Computed values

GeO2 [I-4m2] was studied in r2SCAN, where its n (E ⊥ c) equals 1.581 and its refractive index for light polarized along the c axis equals 1.578. Experimentally, GeO2 (P3121) has a refractive index of 1.735 (at 589 nm, along c, polarizing microscope). Experimentally, GeO2 (α-quartz type, P3121) has a refractive index of 1.695 (in the basal plane). Within r2SCAN, TiSnO4 [I41md] is found to have a n (E ⊥ c) of 2.264 and a refractive index for light polarized along the c axis of 2.416. Y6MgSi2S14 [P3] was studied in r2SCAN, where its n (E ⊥ c) equals 2.524 and its refractive index for light polarized along the c axis equals 2.538. InAsS3 [Cmc21] was studied in r2SCAN, where its refractive index for polarisation parallel to the a-axis equals 3.420, its n (E ∥ b) equals 2.558 and its refractive index for light polarized along the c axis equals 3.028.